Computed values

| Compound | Space group | Case | Functional | Remark | Result | measured |
|---|---|---|---|---|---|---|
| CoCaSr₂S₆ | P2₁/c, No. 14 | - | PBEsol+DMFT | - | largest long-lived d-shell local moment in the paramagnetic state 0.857 Bohr magnetons; highest instantaneous on-site magnetic moment of the d electrons 1.523 Bohr magnetons; quasiparticle mass enhancement 1/Z 2.141 | - |
| YMgZn2Ga2 | P-3m1 | - | DFT (r2SCAN) | - | V/N 18.4 Å³ per atom | - |
| InAu | P6₃/mmc, No. 194 | - | DFT (r2SCAN) | - | 450 nm reflectance 77 %; 550 nm reflectance 76 %; 633 nm reflectance 78 %; 650 nm reflectance 77 % | - |
| CrCaF₆ | R3̄m, No. 166 | - | rSCAN | - | electronic density of states near the Fermi level (within about 0.2 eV) 0.549 states/eV per atom; spin polarization P close to the Fermi level 100 %; maximum spin magnetic moment on a single atom 2.034 Bohr magnetons | - |
| Zn₂Cd₂SSe₃ | P3m1, No. 156 | As_Se (next to 4 Zn), on 1 of 12 sublattice sites | DD-r²SCANH | - | calculated energy gap between occupied and unoccupied states 0.000 eV | - |
| MnPt5 | Cmmm | - | DFT (r2SCAN) | - | one-dimensional rms displacement of Mn atoms at 0 K 0.041 Å; one-dimensional rms displacement of Pt atoms at 0 K 0.029 Å | - |
| Pb₉K₄ | P2₁/m, No. 11 | - | DFT (r2SCAN) | - | formation enthalpy -0.27 eV/atom | - |
| PrZnSbO | P4/nmm | - | DFT (r2SCAN) | 4f moments left out | total magnetic moment per atom 0.00 Bohr magnetons per atom | - |
| Al₃GaIn₂N₆ | Pm, No. 6 | - | DFT (r2SCAN) | - | formation enthalpy -0.89 eV/atom | - |
| LuNaSe₂ | R3̄m, No. 166 | - | r²SCAN+rVV10 | - | energy above hull (E_hull) 0.0 meV atom⁻¹; E_coh 4.71 eV/atom; theoretical density 6.13 g/cm^3 | - |
| AuSmSb₂ | P4/nmm, No. 129 | - | r²SCAN+rVV10 | - | bulk resistivity times mean free path along the axis where the product is largest 45.0 ×10⁻¹⁶ Ω m² | - |
| ZnMn₈La₁₈Sb₃₆ | C2, No. 5 | - | DFT (r2SCAN) | - | theoretical density 6.60 g/cm^3; E_hull (compound itself excluded from the hull) 28 meV atom⁻¹; E_coh 3.93 eV/atom; electronic density of states at the Fermi level N(EF) 0.25 per eV per atom | - |
| CoRh₅ | P3̄m1, No. 164 | - | AM05 | - | electronic density of states near the Fermi level (within about 0.2 eV) 1.330 states/eV per atom; spin polarization P close to the Fermi level -7.30 %; maximum spin magnetic moment on a single atom 1.713 Bohr magnetons | - |
| film of Sr(101̄0) (P6₃/mmc) on Ba₂ZrO₄(001) (I4/mmm) | - | - | r²SCAN+rVV10 | this method failed a lab check: work of separation | ideal work of separation 0.70 J/m^2 | - |
| α-spodumene (AlLiSi₂O₆) | - | Al_Li | r²SCAN with HSE06 band edges | - | zero-phonon line for hole capture in charge state +1 5.36 eV; structural relaxation energy after a defect of charge +1 captures a hole 1.83 eV; mean energy of the phonons coupled to hole capture by a centre of charge +1 63 meV; lower bound on the electron–phonon coupling strength (Huang–Rhys S) for hole capture at defect charge +1 29.1; classical energy barrier for hole capture by multiphonon emission at charge +1 1.71 eV; emission peak energy for radiative hole capture in charge state +1 3.53 eV | - |
| ZnTe | P6₄22, No. 181 | (101̄0) in-plane biaxial strain of -1% | hybrid DFT (HSE06) | - | calculated direct band gap 1.268 eV; hole effective mass mh* harmonically averaged over directions 0.212 m_e; E(ε) − E(0) 1.864 meV atom⁻¹; mean in-plane stress (negative in compression) -1.046 GPa | unstrained ZnTe (F-43m): band gap = 2.39 eV (2 K); unstrained ZnTe (zincblende, F-43m): hole mass = 0.65 m_e (300 K) |
| RuSrSb₂ | P4/nmm, No. 129 | - | r²SCAN+rVV10 | - | theoretical density 6.85 g/cm^3 | - |
| NbC | P6̄m2, No. 187 | uniaxially strained by -1.6% along [0001] | DFT (r2SCAN) | - | V/N 11.5 Å³ per atom | unstrained NbC (Fm-3m): volume = 11.16 Å³/atom (diffraction) |
| RhCs₂Cl₄F₂ | C2/m, No. 12 | - | r²SCAN+rVV10 | - | energy above hull (E_hull) 32 meV atom⁻¹; E_coh 3.45 eV/atom; theoretical density 3.79 g/cm^3 | - |
| SrMgZnSi2 | P42/mmc | - | hybrid DFT (HSE06) | - | electronic density of states near the Fermi level (within about 0.2 eV) 0.152 states/eV per atom | - |
| V₂CTe₂ | R3̄m, No. 166 | - | r²SCAN+rVV10 | - | average interband contribution to Im(ε) in the 800–2500 nm range 25 | - |
| tetragonal CsO₂ | I4/mmm, No. 139 | - | hybrid DFT (HSE06) | in its own antiferromagnetic order | total magnetic moment per atom 0.00 Bohr magnetons per atom | - |
| GaZn₂CuTe₄ | I4̄2m, No. 121 | - | r²SCAN and r²SCAN+rVV10 | - | max. EO coefficient rij 5.08 pm/V; maximum n³r 147 pm/V; maximum n³r/ε with ε along the applied field 12.7 pm/V | - |
| PtLi₅ | P4/mmm, No. 123 | - | WC | - | V/N 16.3 Å³ per atom | - |